compound	unit cell volume (measured) [Å³]
SrF2 (CaF2 type, Fm-3m, 12 atoms per cell)	194
Fe (α, bcc, Im-3m, 2 atoms per cell)	24
Zn2SnO4 (spinel, Fd-3m, 56 atoms per cell)	651
Cs2TeW3O12 (P63, Z = 2, 296 K, diffraction)	577
Fe3Sn (P63/mmc, 8 atoms per cell, diffraction)	112
YbFe4Ge2 (P42/mnm, Z = 2, diffraction)	202
Cs2S5 (P212121, Z = 4, diffraction)	896
H11C6S7N (Pna21, Z = 4, 293 K, diffraction)	1380